Measured properties

formula	cell volume V (measured) [Å³]
IrTe (NiAs type, P63/mmc, Z = 2)	72
NH4I (γ (B25), P4/nmm, Z = 2)	168
TlFeC3NO4 (P213, 40 atoms per cell, diffraction)	694
SrH2C2O4 (P41212, Z = 4, 334 K, diffraction)	488
KMgPH2O5 (Pmn21, 20 atoms per cell, 224 K, diffraction)	219
ZrB2 (C32 (AlB2 type), P6/mmm, Z = 1)	31
ZrVP (Pnma, 12 atoms per cell, diffraction)	185
SmMgTl (P-62m, 9 atoms per cell, diffraction)	233
K2NaScF6 (Fm-3m, 40 atoms per cell, 298 K, powder X-ray diffraction)	608
CaPd2 (C15 Cu2Mg type, Fd-3m, 24 atoms per cell)	450
Cs6W11O36 (R-3c, hexagonal axes, Z = 6, diffraction)	5050
LuSiAg (P-62m, 9 atoms per cell)	171
Cr2Nb (MgCu2 type, Fd-3m, Z = 8)	342
B13N2 (rhombohedral, boron carbide type, R-3m, hexagonal axes, 45 atoms per cell, hexagonal setting, powder X-ray diffraction)	316
C2HO2Br3 (C2/c, 64 atoms per cell, 133 K, diffraction)	1250
GdB6 (CaB6 type, Pm-3m, 7 atoms per cell)	70